Simulation summary

Compound; Symmetry; Case; Method; Remark; Result; expt.
I2Rb; P-1, triclinic; -; rev-vdW-DF2; -; computed band gap 1.1 eV; -
KLaHf2O6; P4/mmm; -; GGA-PBE; -; computed minimum vertical band gap 3.675 eV; -
Ba2O4Ta; I4/mmm, tetragonal; -; r²SCAN; -; formation energy from the elements -3.0 eV atom⁻¹; -
2H-tin(IV) sulfide; -; -; PBE+D3(BJ); -; lowest q = 0 optical phonon frequency ν_opt (minus sign if imaginary) 202.0 cm-1; -
K5LaTe8; I-4, tetragonal; -; r²SCAN+rVV10; -; magnetic moment 0.0 μB per atom; -
Cs4LiO4Si(210) surface; P-4, tetragonal; -; GGA-PBE; -; work function 1.5 eV; -
Cl11Mo3O3; P1, triclinic; -; r²SCAN+U+rVV10; -; "density 2.92 g/cm3; energy above the lowest-energy combination of other phases 43 meV/atom"; -
CdNa2S2; P-3m1, trigonal; -; r²SCAN; -; formation energy from the elements -1.0 eV atom⁻¹; -
FePO3F; Cmc21; -; r²SCAN+U; -; formation energy from the elements -2.3 eV atom⁻¹; -
Ge2Ti2W; Pmc21, orthorhombic; -; r²SCAN; -; "density 9.09 g/cm3; energy above the lowest-energy combination of other phases 139 meV/atom; E_coh per atom 5.41 eV atom⁻¹; density of states at the Fermi energy 0.29 per eV per atom"; -
NdB3O6; C2/c; -; r²SCAN; -; volume per atom 10 Å3/atom; volume = 10.18 Å³/atom (diffraction)
Al2BAs3; P3m1; -; GGA-PBEsol; -; "lowest q = 0 optical phonon frequency ν_opt (minus sign if imaginary) 61.28 cm-1; orientation-averaged phonon thermal conductivity at 300 K 29.44 W/(m K); κ_lat ⊥ c at 300 K 31.85 W/(m K); κL along the c axis at 300 K 24.61 W/(m K); isotopically pure lattice thermal conductivity κ_pure at 300 K, averaged over x, y and z 29.61 W/(m K)"; -
OH2SeCl4; P1; -; r²SCAN+D4; -; volume per atom 21 Å3/atom; -
Mn16O31; Cm, monoclinic; -; r²SCAN+U; -; computed band gap 0.7 eV; -
Cs2MgH4; C2/m; -; r²SCAN+rVV10; -; energy above the lowest-energy combination of other phases 33 meV/atom; -
CsN2O6Tl; R3m, rhombohedral; gap: HSE06, wavelength: 589, thickness: 500; r²SCAN with independent particles and HSE06's gap; -; ε∞ (IPA) 2.71; -
15R-SiC; R3m; -; LDA (VWN); -; computed band gap 1.9 eV; band gap = 3.0 eV (15R, indirect)
Ba2YInSe5; Cmc21; interstitial H; r²SCAN+rVV10, against HSE06's band edges; -; "depth of the donor charge transition level from the CBM 0.38 eV; acceptor charge transition level referenced to the VBM 1.66 eV; depth of the deepest CTL from the closest band edge 0.38 eV"; -
CuNbO2; P-6m2, hexagonal; -; r²SCAN+rVV10; -; formation energy from the elements -1.9 eV atom⁻¹; -
AlN6Sc5; R3, rhombohedral; -; mBJ; -; computed band gap 1.8 eV; -
YAlO3 (yttrium orthoaluminate); Cc, monoclinic; -; r²SCAN+rVV10; doubtful: it includes the strain energy of another functional's geometry; formation energy from the elements -3.5 eV atom⁻¹; YAlO3 (perovskite, Pnma): formation enthalpy = -1813.4 kJ/mol (298 K)
K2HfTe3; Cmc21; -; GGA-PBE; -; "density 4.30 g/cm3; energy above the lowest-energy combination of other phases 20 meV/atom; E_coh per atom 3.54 eV atom⁻¹"; -
AgMo3; P4/mmm, tetragonal; -; GGA-PBEsol; doubtful: the cell is unstable against strain in DFT; "second-order elastic constant C11 392.2 GPa; second-order elastic constant C12 192.1 GPa; second-order elastic constant C13 144.8 GPa; second-order elastic constant C33 321.4 GPa; second-order elastic constant C44 70.85 GPa"; -
Br2Cl4Cs2CuGe; I4/mmm, tetragonal; -; r²SCAN+rVV10; -; volume per atom 27 Å3/atom; -
ordered Mg0.5Hg0.5S; P-4m2, tetragonal; -1% [001] uniaxial strain; PBE0; -; computed band gap 2.9 eV; -
Ag2Co2S5Sn; C2, monoclinic; -; r²SCAN; -; "density 4.75 g/cm3; energy above the lowest-energy combination of other phases 31 meV/atom; E_coh per atom 3.71 eV atom⁻¹"; -
Co5Pt13Sn2; P4/mmm, tetragonal; -; GGA-PBE; -; formation energy from the elements -0.2 eV atom⁻¹; -
Ag3Al4; R3m, rhombohedral; -; EAM (force field); doubtful: it relaxed to a cell whose proportions differ from the given one's by over 8%; lowest q = 0 optical phonon frequency ν_opt (minus sign if imaginary) 34.04 cm-1; -
PdIn; Pm-3m; -; r²SCAN; -; volume per atom 17 Å3/atom; -
NiSSe; P2/m, monoclinic; double counting: fixed, kelvin: 600; PBEsol+DMFT at 600 K with a fixed double counting, paramagnetic; -; "paramagnetic DMFT band gap 0.0 eV; mass enhancement m*/m from DFT+DMFT 2.0; γ per formula unit (DMFT) 11.5 mJ/(mol K²); largest persistent on-site moment along one axis in the paramagnetic DMFT solution 0.5 μ_B; largest instantaneous local magnetic moment along one axis from DMFT 1.12 μ_B"; -
TmPd2Sn; Fm-3m; -; GGA-PBE; -; volume per atom 19 Å3/atom; volume = 19.14 Å³/atom (diffraction)
KI (potassium iodide); Cmcm, orthorhombic; -; GGA-PBE; -; volume per atom 44 Å3/atom; KI (Fm-3m): volume = 44.09 Å³/atom (diffraction)